Calculated properties

r²SCAN gives Ni3AuSi6 in R-3m, No. 166 a phonon cut-off frequency ν_max of 439 cm-1, a centroid of the phonon DOS of 265 cm-1, an equivalent Debye temperature for the first phonon frequency moment of 509 K, a maximum phonon gap of 0 cm-1, a zero-point energy of 49.3 meV/atom and a constant-volume specific heat capacity at 298 K of 0.396 J/g·K.

r2SCAN+U predicts that KMo5O13 in P21 has a phonon cut-off frequency ν_max of 860 cm-1, a centroid of the phonon DOS of 363 cm-1, an equivalent Debye temperature for the first phonon frequency moment of 696 K, a maximum phonon gap of 0 cm-1, a zero-point energy of 67.5 meV/atom and a constant-volume specific heat capacity at 298 K of 0.495 J/g·K.

r²SCAN predicts that Dy2Be2GeO7 in P-421m has a phonon cut-off frequency ν_max of 1033 cm-1, a highest LO phonon frequency at Γ of 1026 cm-1, a centroid of the phonon DOS of 446 cm-1, an equivalent Debye temperature for the first phonon frequency moment of 856 K, a maximum phonon gap of 58 cm-1 and a zero-point energy of 83.0 meV/atom.

r²SCAN predicts that AgCrSnSe3 in Cmcm, No. 63 has a phonon cut-off frequency ν_max of 276 cm-1.

r²SCAN gives barium copper tin sulfide (BaCu2SnS4) in P3_121, No. 152 a phonon cut-off frequency ν_max of 365 cm-1, a highest LO phonon frequency at Γ of 365 cm-1, a centroid of the phonon DOS of 174 cm-1, an equivalent Debye temperature for the first phonon frequency moment of 333 K, a maximum phonon gap of 31 cm-1 and a zero-point energy of 32.3 meV/atom. As measured, it has a Debye temperature of 275 K (from the low-temperature heat capacity, on a polycrystal).

r2SCAN+rVV10 predicts that elpasolite Cs2LiLuCl6 has a phonon cut-off frequency ν_max of 298 cm-1, a centroid of the phonon DOS of 134 cm-1, an equivalent Debye temperature for the first phonon frequency moment of 258 K, a maximum phonon gap of 51 cm-1, a zero-point energy of 25.0 meV/atom and a constant-volume specific heat capacity at 298 K of 0.361 J/g·K.

r²SCAN gives Y3CuO6 in P-1, No. 2 a phonon cut-off frequency ν_max of 674 cm-1, a highest LO phonon frequency at Γ of 674 cm-1, a centroid of the phonon DOS of 337 cm-1, an equivalent Debye temperature for the first phonon frequency moment of 646 K, a maximum phonon gap of 0 cm-1 and a zero-point energy of 62.6 meV/atom.

r2SCAN+rVV10 predicts that C6H6CuN2O4 in C2/c, No. 15 has a phonon cut-off frequency ν_max of 3227 cm-1, a centroid of the phonon DOS of 987 cm-1, an equivalent Debye temperature for the first phonon frequency moment of 1893 K, a maximum phonon gap of 1347 cm-1, a zero-point energy of 183.5 meV/atom and a constant-volume specific heat capacity at 298 K of 0.899 J/g·K.

r²SCAN gives Mg2ZnSb2 in Ibam (remark: may be too low, without LO-TO splitting) a phonon cut-off frequency ν_max of 246 cm-1.

r2SCAN+rVV10 gives ScHBrCl in P63mc a phonon cut-off frequency ν_max of 1275 cm-1, a highest LO phonon frequency at Γ of 1271 cm-1, a centroid of the phonon DOS of 420 cm-1, an equivalent Debye temperature for the first phonon frequency moment of 806 K, a maximum phonon gap of 593 cm-1 and a zero-point energy of 78.2 meV/atom.

r²SCAN predicts that Nb3Rh in Pm-3n, No. 223 has a phonon cut-off frequency ν_max of 299 cm-1, a centroid of the phonon DOS of 165 cm-1, an equivalent Debye temperature for the first phonon frequency moment of 316 K, a maximum phonon gap of 0 cm-1, a zero-point energy of 30.6 meV/atom and a constant-volume specific heat capacity at 298 K of 0.247 J/g·K.

r2SCAN+rVV10 predicts that La3MgBi5 in P6_3/mcm, No. 193 has a phonon cut-off frequency ν_max of 233 cm-1, a centroid of the phonon DOS of 88 cm-1, an equivalent Debye temperature for the first phonon frequency moment of 169 K, a maximum phonon gap of 25 cm-1, a zero-point energy of 16.4 meV/atom and a constant-volume specific heat capacity at 298 K of 0.148 J/g·K.

r²SCAN gives SrIrTeO6 in P-31c, No. 163 a phonon cut-off frequency ν_max of 693 cm-1, a centroid of the phonon DOS of 366 cm-1, an equivalent Debye temperature for the first phonon frequency moment of 701 K, a maximum phonon gap of 100 cm-1, a zero-point energy of 68.0 meV/atom and a constant-volume specific heat capacity at 298 K of 0.335 J/g·K.

r2SCAN+rVV10 predicts that Bi2ZnO4 in C2/m has a phonon cut-off frequency ν_max of 586 cm-1, a highest LO phonon frequency at Γ of 586 cm-1, a centroid of the phonon DOS of 265 cm-1, an equivalent Debye temperature for the first phonon frequency moment of 508 K, a maximum phonon gap of 0 cm-1 and a zero-point energy of 49.2 meV/atom.

r2SCAN+U predicts that Sr3Fe2PtO9 in P-3m1, No. 164 (remark: has imaginary modes; may be too low, without LO-TO splitting) has a phonon cut-off frequency ν_max of 687 cm-1.

r²SCAN gives BaScS2F in P4/mmm, No. 123 a phonon cut-off frequency ν_max of 482 cm-1, a highest LO phonon frequency at Γ of 471 cm-1, a centroid of the phonon DOS of 197 cm-1, an equivalent Debye temperature for the first phonon frequency moment of 378 K, a maximum phonon gap of 0 cm-1 and a zero-point energy of 36.6 meV/atom.

r2SCAN+rVV10 gives chalcostibite copper antimony disulphide a phonon cut-off frequency ν_max of 348 cm-1, a highest LO phonon frequency at Γ of 348 cm-1, a centroid of the phonon DOS of 179 cm-1, an equivalent Debye temperature for the first phonon frequency moment of 343 K, a maximum phonon gap of 15 cm-1 and a zero-point energy of 33.2 meV/atom.

r²SCAN predicts that AuCr2Se4 in Fd-3m, No. 227 has a phonon cut-off frequency ν_max of 269 cm-1, a centroid of the phonon DOS of 158 cm-1, an equivalent Debye temperature for the first phonon frequency moment of 303 K, a maximum phonon gap of 0 cm-1, a zero-point energy of 29.3 meV/atom and a constant-volume specific heat capacity at 298 K of 0.268 J/g·K.

r2SCAN+U gives CaV(BO3)2 in P-1 a phonon cut-off frequency ν_max of 1407 cm-1, a highest LO phonon frequency at Γ of 1406 cm-1, a centroid of the phonon DOS of 528 cm-1, an equivalent Debye temperature for the first phonon frequency moment of 1013 K, a maximum phonon gap of 175 cm-1 and a zero-point energy of 98.2 meV/atom.

r²SCAN gives Ba2Zn7F18 in P-1, No. 2 a phonon cut-off frequency ν_max of 527 cm-1, a highest LO phonon frequency at Γ of 525 cm-1, a centroid of the phonon DOS of 242 cm-1, an equivalent Debye temperature for the first phonon frequency moment of 464 K, a maximum phonon gap of 0 cm-1 and a zero-point energy of 45.0 meV/atom.

r2SCAN+rVV10 gives ThHTeI in R3m a phonon cut-off frequency ν_max of 1004 cm-1, a highest LO phonon frequency at Γ of 1004 cm-1, a centroid of the phonon DOS of 297 cm-1, an equivalent Debye temperature for the first phonon frequency moment of 569 K, a maximum phonon gap of 555 cm-1 and a zero-point energy of 55.1 meV/atom.

r²SCAN gives NiAl2S4 in P4122 a phonon cut-off frequency ν_max of 482 cm-1, a highest LO phonon frequency at Γ of 475 cm-1, a centroid of the phonon DOS of 267 cm-1, an equivalent Debye temperature for the first phonon frequency moment of 512 K, a maximum phonon gap of 0 cm-1 and a zero-point energy of 49.6 meV/atom.

r2SCAN+U predicts that MgMn2(PO4)2 in P-1, No. 2 has a phonon cut-off frequency ν_max of 1135 cm-1, a highest LO phonon frequency at Γ of 1135 cm-1, a centroid of the phonon DOS of 465 cm-1, an equivalent Debye temperature for the first phonon frequency moment of 893 K, a maximum phonon gap of 271 cm-1 and a zero-point energy of 86.5 meV/atom.

r2SCAN+U gives Sr2NbVO6 in I4/m a phonon cut-off frequency ν_max of 806 cm-1, a centroid of the phonon DOS of 326 cm-1, an equivalent Debye temperature for the first phonon frequency moment of 626 K, a maximum phonon gap of 81 cm-1, a zero-point energy of 60.7 meV/atom and a constant-volume specific heat capacity at 298 K of 0.477 J/g·K.

r²SCAN gives PtGeSe in Pca21 a phonon cut-off frequency ν_max of 276 cm-1, a highest LO phonon frequency at Γ of 276 cm-1, a centroid of the phonon DOS of 177 cm-1, an equivalent Debye temperature for the first phonon frequency moment of 340 K, a maximum phonon gap of 7 cm-1 and a zero-point energy of 33.0 meV/atom.

r²SCAN predicts that Rh3VS4 in P-43m, No. 215 (remark: may be too low, without LO-TO splitting) has a phonon cut-off frequency ν_max of 451 cm-1.

r2SCAN+U gives manganese orthoarsenate (Mn3(AsO4)2) in P2_1/c, No. 14 a phonon cut-off frequency ν_max of 884 cm-1, a centroid of the phonon DOS of 369 cm-1, an equivalent Debye temperature for the first phonon frequency moment of 708 K, a maximum phonon gap of 253 cm-1, a zero-point energy of 68.7 meV/atom and a constant-volume specific heat capacity at 298 K of 0.551 J/g·K.

r2SCAN+U predicts that CrWO3 in P21/c has a phonon cut-off frequency ν_max of 707 cm-1, a highest LO phonon frequency at Γ of 707 cm-1, a centroid of the phonon DOS of 361 cm-1, an equivalent Debye temperature for the first phonon frequency moment of 692 K, a maximum phonon gap of 35 cm-1 and a zero-point energy of 67.1 meV/atom.

r2SCAN+rVV10 predicts that RbNaPb2As2 in P3m1, No. 156 has a phonon cut-off frequency ν_max of 191 cm-1, a centroid of the phonon DOS of 105 cm-1, an equivalent Debye temperature for the first phonon frequency moment of 202 K, a maximum phonon gap of 11 cm-1, a zero-point energy of 19.5 meV/atom and a constant-volume specific heat capacity at 298 K of 0.217 J/g·K.

r2SCAN+U+rVV10 predicts that MoSeCl3 in C2/c has a phonon cut-off frequency ν_max of 358 cm-1, a highest LO phonon frequency at Γ of 358 cm-1, a centroid of the phonon DOS of 186 cm-1, an equivalent Debye temperature for the first phonon frequency moment of 357 K, a maximum phonon gap of 27 cm-1 and a zero-point energy of 34.6 meV/atom.

r2SCAN+U gives NiPdO3 in R-3 a phonon cut-off frequency ν_max of 643 cm-1, a highest LO phonon frequency at Γ of 634 cm-1, a centroid of the phonon DOS of 388 cm-1, an equivalent Debye temperature for the first phonon frequency moment of 744 K, a maximum phonon gap of 82 cm-1 and a zero-point energy of 72.2 meV/atom.

r2SCAN+rVV10 predicts that Rb6O2Se in P31m has a phonon cut-off frequency ν_max of 315 cm-1, a highest LO phonon frequency at Γ of 308 cm-1, a centroid of the phonon DOS of 116 cm-1, an equivalent Debye temperature for the first phonon frequency moment of 222 K, a maximum phonon gap of 28 cm-1 and a zero-point energy of 21.5 meV/atom.